Calculated properties

Task: estimate the r2SCAN result for ordered Sn₀.₂₅Ge₀.₅Si₀.₂₅ (101) (No. 122) (terminated by half a layer of Ge over Sn).
Answer: offset of the empty surface band minimum below the bulk CBM 0.49 eV and direction-averaged surface stress (tensile positive) 2.3 N/m

Q: What does r2SCAN give for Al₂CNOSc (No. 166) (temperature: 300 K)?
A: The third-order force as a percentage of the second-order force for classical thermal displacements is 13, the percentage contribution of four-phonon processes to the scattering of heat-carrying phonons is 4 and the 100 × κ_C/(κ_P + κ_C) is 1.

Q: What does HISS give for B2 CuPd (-1% biaxial strain parallel to (111))?
A: The lowest optical-branch frequency at the BZ center (negative for an imaginary mode) is 205.9 cm^-1.

Task: estimate the r2SCAN+rVV10 result for C₁₂H₁₃BF₂O₄ (No. 2).
Answer: theoretical bandgap energy 2.82 eV

Task: estimate the HSE06 result for ordered Al₀.₅Ga₀.₅N (No. 160) ((1,1) superlattice).
Answer: average volume per atom 10.9 A^3/atom

Task: estimate the r2SCAN result for Mg₄SrZn (No. 51).
Answer: plasma energy ħω_p 4.37 eV, root-mean-square Fermi velocity 6.35 ×10⁵ m/s, resistivity–mean free path product (ρλ) 17.6 ×10⁻¹⁶ Ω m², lowest plasma frequency ω_p 3.06 eV, maximum plasma frequency 5.20 eV and product of bulk resistivity and mean free path (ρ_0λ) along the optimal axis 13.1 ×10⁻¹⁶ Ω m²

Q: What does r2SCAN give for AuCa₂P₂Pd (No. 187)?
A: The unscreened intraband plasma energy is 4.12 eV, the lowest of the three principal unscreened plasma energies is 0.24 eV, the lowest plasmon frequency is 1.59 eV, the threshold photon energy ħω_ib for interband absorption is 0.55 eV, the width of the transparency window above the plasmon is 0.00 eV and the solar-weighted absorptance of an optically thick sample is 54 %.

Task: estimate the r2SCAN result for Au₆PdTi₂ (No. 12).
Answer: net magnetization 0.00 Bohr magnetons per atom

Q: What does r2SCAN+U give for Br₆HfV (11-20) (No. 162)?
A: The surface formation energy is 0.03 J/m2.

Q: What does r2SCAN give for Se₄Ta₂Ti (No. 12)?
A: The modulus of elasticity in shear is 54.0 GPa, the elastic modulus is 136 GPa, the Poisson's coefficient ν is 0.26, the ρ is 8.63 g/cm3, the bulk modulus B is 91.7 GPa and the universal anisotropic index is 0.36.

Q: What does r2SCAN give for Sc2RhIr11Sn2B2 (P4/mmm)?
A: The average volume per atom is 14.4 A^3/atom.

Task: estimate the PBEsol result for Al₂GaHf (No. 69).
Answer: average volume per atom 16.8 A^3/atom

Task: estimate the r2SCAN result for AlCo₂YZr (No. 44).
Answer: C44 29.1 GPa, C55 50.9 GPa and C66 56.5 GPa

Q: What does r2SCAN give for B₂CaNi₃ (No. 181)?
A: The plasma energy ħω_p is 1.82 eV, the root-mean-square Fermi velocity is 2.20 ×10⁵ m/s, the resistivity–mean free path product (ρλ) is 35.2 ×10⁻¹⁶ Ω m², the lowest plasma frequency ω_p is 1.64 eV, the maximum plasma frequency is 1.90 eV and the product of bulk resistivity and mean free path (ρ_0λ) along the optimal axis is 29.7 ×10⁻¹⁶ Ω m².

Q: What does HSE06 give for tetradymite-type Sb2Te2Se (R-3m)?
A: The theoretical bandgap energy is 0.39 eV.
Experiment gives it a band gap of 0.34 eV (296 K, optical transmission).

Q: What does r2SCAN+rVV10 give for InGaSe3 (P21/m)?
A: The energy above the hull (EAH) is 47 meV per atom, the cohesive energy is 3.40 eV per atom and the ρ is 5.29 g/cm3.

Q: What does r2SCAN give for Sr2Rh5B2 (R-3m) (remark: metallic, and in good metals electrons carry most of the heat)?
A: The Pugh's ductility index (B/G) is 2.40, the longitudinal acoustic velocity is 5.02 km s⁻¹, the transverse acoustic velocity is 2.60 km s⁻¹, the mean sound speed is 2.91 km s⁻¹, the θ_D is 346 K and the minimal lattice thermal conductivity (k_min) is 0.91 W/mK.

Q: What does PBEsol give for C₃NZr₄ (No. 123)?
A: The lowest optical-branch frequency at the BZ center (negative for an imaginary mode) is 150.4 cm^-1, the ab-plane electron-phonon resistivity at 300 K is 17.84 micro-ohm cm, the c-axis electron-phonon resistivity at 300 K is 20.84 micro-ohm cm, the electron-phonon mass enhancement parameter λ is 0.388 and the electron mean free path at 300 K is 9.940 nm.

Q: What does r2SCAN+rVV10 give for AsGeTe (No. 52) (temperature: 600 K)?
A: The median free path ℓ of the phonons that carry heat is 18 nm, the median v_g of heat-carrying phonons is 1.5 km s⁻¹ and the median relaxation time of heat-carrying phonons is 12 ps.

Task: estimate the r2SCAN result for Y4Rh3Pd (P4/mmm).
Answer: formation energy per atom -0.90 eV per atom

Task: estimate the r2SCAN result for AuIn₂ (No. 62) ((001) plane strained biaxially by -3%, remaining dimensions unchanged).
Answer: near-Fermi-level density of states (DOS, window half-width ≈ 0.4 eV) 0.350 states/eV per atom, elastic strain energy 20.19 meV per atom and mean in-plane normal stress in the tension-positive convention -5.190 GPa

Task: estimate the r2SCAN result for Cr₃MoV₂ (No. 65).
Answer: main component V_zz of the EFG tensor at V -0.23 ×10²¹ V/m², η_Q(V) 0.34, unsigned quadrupole coupling constant (QCC) of V 0.285 MHz, highest NQR transition frequency for V 0.060 MHz, main component V_zz of the EFG tensor at Mo 0.53 ×10²¹ V/m² and η_Q(Mo) 0.45

Task: estimate the r2SCAN+rVV10 result for Ca₂InN (No. 63).
Answer: theoretical bandgap energy 0.00 eV
In the lab, it shows a band gap of 0 eV (a metal, no gap).

Q: What does r2SCAN give for SiGe(001) covered by NiGe?
A: The areal energy density of the interface is 1.16 J/m2.